Calculated properties

Task: estimate the r2SCAN+U result for Mn<sub>2</sub>La<sub>2</sub>Sr<sub>5</sub>O<sub>10</sub> in #139 (remark: the magnetic order is undecided).
Answer: largest atomic magnetic moment 3.47 μB, saturation magnetization 0.31 T, Fermi-level spin polarization magnitude 87 % and energy of the lowest non-ferromagnetic order relative to the ferromagnetic state 0.0 meV per magnetic atom

Measurements on MnO(OH)2 (amorphous) find a density of 2.58 g/cm³.
Task: estimate the r2SCAN+U result for manganese(IV) oxyhydroxide (MnO(OH)<sub>2</sub>) in #8.
Answer: volumetric mass density 3.52 g/cm3 and ΔE vs. competing phases 29 meV per atom

Q: What does hybrid DFT (HSE06) give for BeCN<sub>2</sub> in #119?
A: The theoretical band gap is 4.91 eV.

Q: What does DFT (r2SCAN) give for TlNa<sub>3</sub>K<sub>2</sub>O<sub>4</sub> in #11?
A: The volumetric mass density is 4.15 g/cm3, the ΔE vs. competing phases is -14 meV per atom and the atomization energy per atom is 3.16 eV per atom.

Q: What does r2SCAN+rVV10 give for Ac<sub>3</sub>La<sub>3</sub>B<sub>2</sub>N<sub>7</sub> in #8?
A: The volumetric mass density is 8.16 g/cm3, the ΔE vs. competing phases is 19 meV per atom, the atomization energy per atom is 6.19 eV per atom and the N(E<sub>F</sub>) is 0.07 per eV per atom.

Q: What does PBEsol+DMFT at 600 K, paramagnetic give for FeCa<sub>2</sub>O<sub>4</sub> in #12 (double counting: following, kelvin: 600)?
A: The E<sub>g</sub> (DMFT, paramagnetic) is 1.4 eV, the maximum single-axis long-lived local moment of the paramagnetic phase from DMFT is 3.9 μB and the max. local √⟨m_z²⟩ (DMFT) is 3.98 μB.

Task: estimate the DFT-LDA result for Os<sub>2</sub>LaSi<sub>2</sub> in #139 (keeping the LaCo<sub>2</sub>Si<sub>2</sub> lattice).
Answer: density of electronic states g(E) within roughly 0.2 eV on either side of the Fermi level 0.526 states/eV per atom

Task: estimate the r2SCAN, for the best-conducting or the mean polarisation result for ThSr<sub>2</sub>S<sub>3</sub> in #12.
Answer: energy of the lowest-lying plasmon mode for the most conducting or the mean polarization 1.92 eV

Q: What does DFT (r2SCAN) give for LaEuO3 in Pnma?
A: The formation enthalpy is -3.36 eV per atom.

Q: What does DFT (PBEsol) give for VTi<sub>2</sub>H<sub>7</sub> in #164?
A: The net spin moment is 0.00 Bohr magnetons per atom.

Task: estimate the DFT (PBEsol) result for SrTl5 in Cmmm.
Answer: theoretical band gap 0.00 eV

Task: estimate the PET-OMAD-S (machine-learned potential) result for MoHfC in #156.
Answer: lowest ω<sub>opt</sub>(Γ) (< 0 if imaginary) 130.6 cm^-1

When unstrained SrSe (Fm-3m) is measured, the band gap is 3.81 eV (single crystal, optical spectra).
Task: estimate the B3PW91 result for strontium selenide (SrSe) in #225 (keeping the BaSe lattice).
Answer: theoretical band gap 3.50 eV

Q: What does r2SCAN+rVV10 give for chromium(III) fluoride (CrF<sub>3</sub>) in #214?
A: The net spin moment is 0.75 Bohr magnetons per atom.

Q: What does LDA against the same mixture give for Al<sub>3</sub>Mg<sub>8</sub>Ag<sub>3</sub>S<sub>14</sub> in #4 (compare: mixture)?
A: The energy above the competing phase assemblage in the local-density approximation is 55 meV per atom.

Q: What does DFT (r2SCAN) give for Re6NdSi2 in I4/mmm (remark: 4f moments left out)?
A: The net spin moment is 0.00 Bohr magnetons per atom.

Q: What does r2SCAN+rVV10 give for Na<sub>7</sub>Sb<sub>6</sub>S<sub>13</sub> in #148?
A: The volumetric mass density is 3.72 g/cm3, the ΔE vs. competing phases is 28 meV per atom, the atomization energy per atom is 3.29 eV per atom and the N(E<sub>F</sub>) is 0.33 per eV per atom.

Task: estimate the DFT (PBE) result for cubic manganese hexafluorozirconate in #225.
Answer: largest atomic magnetic moment 4.22 μB, saturation magnetization 0.00 T and energy of the lowest non-ferromagnetic order relative to the ferromagnetic state -3 meV per magnetic atom

Task: estimate the r2SCAN+rVV10 result for AgY<sub>2</sub> in #140.
Answer: largest atomic magnetic moment 0.24 μB, saturation magnetization 0.17 T, Fermi-level spin polarization magnitude 31 % and energy of the lowest non-ferromagnetic order relative to the ferromagnetic state 49.2 meV per magnetic atom

Task: estimate the DFT (PBEsol) result for CuHg<sub>2</sub>P in #63.
Answer: formation enthalpy 0.19 eV per atom

Q: What does revPBE give for tetragonal diplatinum silicide (+3% (001) biaxial strain)?
A: The density of electronic states g(E) within roughly 0.2 eV on either side of the Fermi level is 0.495 states/eV per atom, the average v<sub>F</sub> is 5.882 10⁵ m/s, the energy difference ΔE with respect to the unstrained lattice is 12.27 meV per atom and the mean in-plane stress σ<sub>∥</sub> (positive = tensile) is -1.103 GPa.

Task: estimate the DFT (PBEsol) result for ditantalum silicide (Ta<sub>2</sub>Si) in #140 (12 GPa).
Answer: ρλ along the c-axis 14.80 10⁻¹⁶ Ω m²

Q: What does DFT (r2SCAN) give for ReRuO<sub>4</sub> in #4?
A: The formation enthalpy is -1.43 eV per atom.

Q: What does DFT (r2SCAN) give for ScCu<sub>3</sub>S<sub>4</sub> in #160?
A: The net spin moment is 0.00 Bohr magnetons per atom.